DFT results

weberite-type La3TaO7 (Cmcm) was studied in DFT (PBEsol), where its volume per atom equals 14.7 Å³/atom.
Within SCAN+rVV10, chalcopyrite BeSnP2 is found to have a volume per atom of 19.7 Å³/atom.
Within DFT (r2SCAN), LaCH (C2/m) is found to have a volume per atom of 16.3 Å³/atom.
Within DFT (r2SCAN), CsAsF4 (P2_1) is found to have a volume per atom of 20.9 Å³/atom. In experiments on it, the volume is 21.10 Å³/atom (diffraction).